DFT results

* CuAu4 (C2/m, no. 12): r²SCAN average Bader volume of Cu 10.9 Å³, average Bader volume of Au 17.8 Å³
* V2WSe2S4 (P3m1, no. 156): r2SCAN+rVV10 μ0M 0.13 T, DOS spin polarization at EF -44 %
* La6Ge3SeS2 (C2/m, no. 12): r2SCAN+rVV10 Se-site Vzz -3.10 ×10²¹ V/m², selenium electric field gradient (EFG) asymmetry parameter 0.27, S-site Vzz -1.35 ×10²¹ V/m², sulfur electric field gradient (EFG) asymmetry parameter 0.12, magnitude of e²qQ/h at the S site 2.27 MHz, highest NQR transition frequency for S 1.14 MHz
* Nb6SnSb (Pm-3, no. 200): r²SCAN Re(ε) at 633 nm 2.5, imaginary part of the dielectric function at 633 nm 26
* ordered Ga0.5Al0.5F3 (R-3, no. 148), Mg_{Al} defect, growth conditions most conducive to defect formation: r2SCAN with HSE06 band edges (remark: further charges may be stable) ΔEf(q = 0) with the Fermi energy at the VBM 1.17 eV, ΔEf(q = -1) with the Fermi energy at the VBM 4.25 eV
* CaZnOS (P6_3mc, no. 186): vdW-DF3-opt2 lattice constant a 3.741 Å, c-axis lattice parameter 11.326 Å [experiment: a = 3.757, c = 11.404 Å]
* Sr2CaP4 (Fdd2): HSE06 with spin–orbit coupling intrinsic Seebeck coefficient at 900 K with DOS scattering -729 μV K⁻¹
* ZrTiCrC (P-6m2): GGA-PBEsol computed bandgap 0.00 eV
* SrAuAs (P-6m2), on the lattice of SrAuP: r²SCAN lowest ω_opt(Γ) (< 0 if imaginary) 48.18 1/cm
* Y3Ag3ZrTe8 (R-3m, no. 166): r2SCAN+rVV10 nearest-neighbour bond length d(Zr–Te) 2.95 Å, nearest-neighbour bond length d(Ag–Te) 3.01 Å, nearest-neighbour bond length d(Y–Te) 3.07 Å
* CsDyS2 (R-3m): r2SCAN+rVV10 (remark: 4f levels left out) hull distance 0.0 meV atom⁻¹, density 5.23 g/cm3
* Sr2Mg12Pb7 (P-3, no. 147): r²SCAN density 5.71 g/cm3, signed distance to the hull of all other phases (positive above) 12 meV atom⁻¹, atomization energy per atom 2.37 eV/atom, N(EF) 0.17 per eV per atom
* Cu8TeS5 (F-43m): r²SCAN sulfur 3p occupation number per atom 4.9, S 3p-band center vs. EF (occupied states) -4.14 eV
* CuCoS2 (P2_1/m, no. 11): HSE06 computed minimum direct band gap 1.97 eV, computed band gap with SOC 1.26 eV
* CaMgSbI (R-3m, no. 166): PET-OMat-S+D3(BJ) (machine-learned potential) elastic stiffness coefficient c44 10.18 GPa, polycrystalline Poisson's ratio ν (Hill average) 0.264
* ordered GeTe0.75Se0.25 (R3m, no. 160): HSE06 with spin–orbit coupling undoped conductivity σ along lattice vector a divided by scattering time τ at 300 K 0.0010 ×10¹⁸ per Ω m s, undoped conductivity σ along lattice vector a divided by scattering time τ at 600 K 0.16 ×10¹⁸ per Ω m s, undoped conductivity σ along lattice vector a divided by scattering time τ at 900 K 1.1 ×10¹⁸ per Ω m s, undoped electrical conductivity over relaxation time along the c axis at 300 K 0.0014 ×10¹⁸ per Ω m s, undoped electrical conductivity over relaxation time along the c axis at 600 K 0.17 ×10¹⁸ per Ω m s, undoped electrical conductivity over relaxation time along the c axis at 900 K 1.0 ×10¹⁸ per Ω m s
* Zr3GeC2 (P6_3/mmc, no. 194): r²SCAN E_f -0.97 eV/atom
* SrCu2S2 (P-3m1, no. 164): HSE06 computed bandgap 2.17 eV
* Sb16Se21S3 (P-1), interstitial Ni: the study of a defect in HSE06 (in r2SCAN+rVV10's lattice) depth of the defect donor level from the conduction band edge (HSE06 hybrid functional) 0.25 eV, HSE06 energy separation between the deepest defect level and the nearest band edge 0.74 eV
* Au4Sn (I4/m, no. 87): HSE06 computed bandgap 0.00 eV
* crystalline Ti3VN4 gate electrode on a-HfO2, with 2 interfacial O atoms per nm²: r2SCAN with HSE06 band edges (remark: a learned potential made the glass; doubtful) EF − Ev at the interface 3.65 eV
* Y2PdMn3Sn4 (P-4m2, no. 115): GGA-PBEsol K0 79 GPa
* ScCl3 (R-3, no. 148): HSE06 E_f -2.33 eV/atom [experiment: formation enthalpy = -925.1 kJ/mol (298 K)]
* SrSn3S4 (R-3m, no. 166): WC computed minimum direct energy gap 0.185 eV
* Fe5Al8 (I-43m), (100) surface: r²SCAN electron work function 4.06 eV
* Sc2Ga2Al3 (C2/m): r²SCAN absorptive part ε2 of the interband dielectric function averaged from 800 to 2500 nm 39
* C5H13NO7 (P2_1, no. 4): HSE06 computed minimum direct band gap 6.45 eV, computed band gap with SOC 6.33 eV
* Cs6Mn3Cl14 (P3, no. 143): HSE06 computed bandgap 1.25 eV
* scheelite-type DyNbO4: r²SCAN (remark: 4f levels left out) hull distance 0.0 meV atom⁻¹, density 7.18 g/cm3
* Sc4Pd3Au (Pm): r²SCAN density 7.625 g/cm3, mean nearest-neighbour distance 2.723 Å, lattice constant a 5.237 Å, unit cell dimension b 4.515 Å, c-axis lattice parameter 6.412 Å, β angle of the conventional unit cell 90.55 degrees
* MgZrN2 (I4_1/amd, no. 141): WC (remark: doubtful: it includes the strain energy of another functional's geometry) E_f -1.52 eV/atom
* NdCo4B4 (P4_2/n, no. 86): r²SCAN net magnetisation without the 4f contribution 0.00 μB per formula unit